[r2SCAN+rVV10] CdGa2SnAs4 (I-42m), temperature: 600 K: frequency below which heat is carried (50%) = 37 cm-1, frequency below which heat is carried (90%) = 108 cm-1
[DFT-r2SCAN] Li5CaLaTe2 (P4/nmm): least plasma energy over polarisations = 1.13 eV, ratio of the second-greatest to the greatest of the three principal plasma energies = 1, share of sunlight that a flat surface absorbs = 44 %, transmittance of daylight through a film 10 nm thick = 75 %, plasmonic quality −ε1/ε2 at 800 nm = 1.18, reflectance at 800 nm = 73 %
[DFT-r2SCAN] TaVO5 (P4/n): volume = 13.0 Å³ per atom; vs observed: TaVO5 (Pnma): volume 16.19 Å³/atom (diffraction)
[r2SCAN+U] Ra2PuSnO6 (Fm-3m): mean Bader charge (Ra) = 1.61 e, mean Bader charge (Pu) = 2.41 e, mean Bader charge (Sn) = 2.53 e, mean Bader charge (O) = -1.36 e
[full matrix elements in PBEsol, on HSE06's bands] WSeS (P-6m2), carriers: holes: hole mobility from full matrix elements = 800 cm²/(V s)
[DFT-r2SCAN] VW2 (C2/m): density = 15.47 g/cm³, mean distance to the nearest neighbour = 2.674 Å, lattice constant a = 9.314 Å, lattice constant b = 4.381 Å, lattice constant c = 5.371 Å, β of the conventional cell = 124.9 °
[DFT-r2SCAN] ordered Ta0.5Nb2.5Rh (P-4m2): resistivity times mean free path along worst axis = 16.0 ×10⁻¹⁶ Ω m²
[DFT-r2SCAN] La2TiPd4Sb3 (P-4m2): nearest neighbours (Pd–Sb) = 2.63 Å, nearest neighbours (Ti–Pd) = 2.64 Å, nearest neighbours (La–Sb) = 3.37 Å